First-principles data

Within r²SCAN, Li substituting for Cu in Ag3Cu2 (I4/mmm) (1 in 10) is found to have a substitution energy of -0.4 eV. Li3Hg (Pm-3m) was studied in r²SCAN, where its contrast of the reflectance between polarisations at 633 nm equals 0 points. In the lab, NdPO4 (P21/c) shows a formation enthalpy of -3.394 eV/atom (monazite, powder, 298.15 K, high temperature drop solution calorimetry). neodymium phosphate (P2_1/c, no. 14) was studied in SCAN, where its formation energy equals -3.3 eV per atom. Within r²SCAN, MgTi3O4N2 (P1, no. 1) is found to have a volume of 10 Å³ per atom. Within r²SCAN, the niobium cobalt silicide Nb3Co2Si (Fd-3m, no. 227) is found to have a net magnetic moment of 0.4 μB per atom. A (210)-oriented surface of barium manganese uranium oxide Ba2MnUO6 (Fm-3m, no. 225) (terminated by O (out of Ba2O2), with MnUO3 (out of MnUO4) and Ba2O2 beneath, from the bulk band edges) was studied in r2SCAN+U, where its surface ionization energy equals 4.0 eV. Within r²SCAN, an In_Sn center (4-fold site) in La-Cu-Al-Sn compound La2Cu4AlSn3 (C222, no. 21) (1 in 9) is found to have a lattice constant a of 6.213 Å, a lattice constant b of 6.207 Å, a lattice constant c of 10.72 Å, a mean distance from the doped site to its 4 nearest neighbours of 2.606 Å and a change in volume per atom of 0.093 %. Hf2MoZn2 (Cmmm) was studied in r²SCAN, where its field gradient Vzz (Hf) equals 14.3 ×10²¹ V/m², its field gradient's asymmetry (Hf) equals 0.63, its quadrupole coupling size (Hf) equals 1164 MHz, its highest NQR line (Hf) equals 239 MHz, its field gradient Vzz (Mo) equals -2.93 ×10²¹ V/m² and its field gradient's asymmetry (Mo) equals 0.04. the gallium zirconium nitride GaZr6N3 (P2_1/m, no. 11) was studied in DFT-LDA, where its formation energy equals -1.4 eV per atom. lithium nitrate (R-3c, no. 167) (+0.5% uniaxial strain along [1-100]) was studied in HSE06@PBE, where its calculated smallest direct gap equals 5.582 eV. Within r2SCAN with HSE06 band edges, a Mg_Ga center in rhombohedral lanthanum gallate (R-3c, no. 167) (in the growth that favours it most) is found to have a formation energy with Fermi level at valence band top (charge +1) of 1.05 eV, a formation energy with Fermi level at valence band top (charge 0) of 1.45 eV and a formation energy with Fermi level at valence band top (charge -1) of 2.07 eV. Electrons in cadmium zinc selenide Cd4ZnSe5 (R3m, no. 160) was studied in HSE06 + spin-orbit coupling, where its Seebeck coefficient at 300 K (doping 1e+18 per cm³) equals -223 μV/K and its Seebeck coefficient at 300 K (doping 1e+19 per cm³) equals -76 μV/K.